- SrCaPu$_2$Te$_4$ in P2/m: r2SCAN+rVV10 formation energy relative to the convex hull 32 meV atom⁻¹, cohesive energy (E$_{coh}$) 4.38 eV atom⁻¹, DOS at the Fermi level 0.54 per eV per atom, unrenormalised electronic heat capacity coefficient 10.08 mJ/(mol K²), crystallographic density D$_x$ 7.05 g cm⁻³, E$_{form}$ (SOC) -1.629 eV atom⁻¹
- YHfCo$_2$Zn in Imm2: r2SCAN formation energy relative to the convex hull 158 meV atom⁻¹, cohesive energy (E$_{coh}$) 4.47 eV atom⁻¹, DOS at the Fermi level 0.54 per eV per atom, unrenormalised electronic heat capacity coefficient 6.30 mJ/(mol K²), crystallographic density D$_x$ 8.94 g cm⁻³, E$_{form}$ (SOC) -0.188 eV atom⁻¹
- zincblende aluminum arsenide (AlAs) in F-43m: r2SCAN average atomic volume at room temperature 23.03 A^3/atom, crystal density (300 K) 3.67 g cm⁻³, B$_{static}$ 76 GPa, inverse compressibility at 0 K 75 GPa, inverse compressibility at room temperature 74 GPa, constant-pressure heat capacity at room temperature 44.0 J/(mol K) [experimental value: volume = 22.67 Å³/atom (diffraction), density = 3.7 g/cm³, bulk modulus = 77 GPa (zincblende), heat capacity = 45.8 J/(mol K) (cubic, 300 K)]
- Sr$_6$IrIn$_2$ in P2$_1$/c: r2SCAN formation energy relative to the convex hull 65 meV atom⁻¹, cohesive energy (E$_{coh}$) 2.84 eV atom⁻¹, DOS at the Fermi level 0.54 per eV per atom, unrenormalised electronic heat capacity coefficient 11.52 mJ/(mol K²), crystallographic density D$_x$ 4.27 g cm⁻³, E$_{form}$ (SOC) -0.305 eV atom⁻¹
- MnP-type NiSi in Pnma: PBEsol+DMFT Sommerfeld coefficient γ 1.188 mJ/(mol K²) [experimental value: Sommerfeld coefficient = 1.73 mJ/(mol K²)]
- Li$_5$Cu$_3$Ni$_2$O$_{10}$ in P-1: r2SCAN+U formation energy relative to the convex hull 51 meV atom⁻¹, DOS at the Fermi level 0.28 per eV per atom, unrenormalised electronic heat capacity coefficient 13.0 mJ/(mol K²), crystallographic density D$_x$ 4.97 g cm⁻³
- TiPd15Sn4 in P4/mmm: r2SCAN formation energy relative to the convex hull 0.0 meV atom⁻¹, cohesive energy (E$_{coh}$) 4.50 eV atom⁻¹, DOS at the Fermi level 0.20 per eV per atom, unrenormalised electronic heat capacity coefficient 9.4 mJ/(mol K²), crystallographic density D$_x$ 11.16 g cm⁻³, E$_{form}$ (SOC) -0.529 eV atom⁻¹
- GeSi in C2/m: r2SCAN heat capacity at constant volume (50 K) 9.0 J/(mol K), heat capacity at constant volume (100 K) 21.2 J/(mol K), heat capacity at constant volume (200 K) 36.4 J/(mol K), heat capacity at constant volume (298 K) 42.8 J/(mol K), heat capacity at constant volume (600 K) 48.0 J/(mol K), heat capacity at constant volume (1000 K) 49.2 J/(mol K)